First-principles data

At the r²SCAN level, LiBa2CuAs2 in P-6m2 shows a net magnetic moment μ of 0.00 μ_B/atom.
At the optB86b-vdW level, alpha-Zr (at a pressure of 6 GPa) shows an average volume per atom of 21.6 Å³ per atom. In the lab, Zr (P63/mmc) at ambient pressure shows a volume of 23.28 Å³/atom (diffraction).
At the r²SCAN level, Dy2NiCu2Ge5 in P4mm (remark: 4f moments left out) shows a net magnetic moment μ of 0.00 μ_B/atom.
At the PBE level, Cs3LiAu4 in I-43m shows a formation energy of -0.22 eV atom⁻¹.
At the r²SCAN level, Gd2HgO4 in C2/m shows a ρ of 8.87 g/cm3, an E_compound − E_competing phases of -37 meV per atom and a cohesion energy of 5.65 eV atom⁻¹.
At the MACE-MPA-0 (machine-learned potential) level, InAlP2 in P3m1 (biaxially strained by -3% in the (0001) plane) shows an average volume per atom of 22.6 Å³ per atom.
At the r²SCAN level, Zr6CoBi2 in P-62m shows a net magnetic moment μ of 0.00 μ_B/atom.
According to HSEsol, KAu3S2 in R-3m has a calculated minimum vertical gap between the valence and conduction bands of 3.71 eV, a calculated E_g (with SOC) of 3.62 eV and a ρ of 6.48 g/cm3.
At the PET-OMAD-S (machine-learned potential) level, YMg2B6 in R-3m shows a bulk modulus K of 155 GPa.
According to band alignment in G0W0 (on r2SCAN's bands), a (100)-oriented BiO2 surface in C2/c has a surface ionization energy (G0W0) of 6.46 eV and an EA (G0W0, most stable surface) of 3.94 eV.
At the DD-r2SCANH with spin-orbit coupling level, Ba3(AsO4)2 in R-3m shows a calculated band gap of 7.99 eV.
According to PBEsol, VNb2CN2 in P-6m2 (using the TaNb2CN2 cell parameters) has a density of electronic states g(E) within roughly 0.2 eV on either side of the Fermi level of 0.470 states/eV per atom, a direction-averaged Drude plasma frequency of 3.530 eV, a basal-plane Drude plasma energy ħω_p of 4.202 eV, a direction-averaged ρλ of 15.45 10⁻¹⁶ Ω m², a (ρλ)_ab of 10.94 10⁻¹⁶ Ω m² and an out-of-plane (c-axis) ρλ product of 88.39 10⁻¹⁶ Ω m².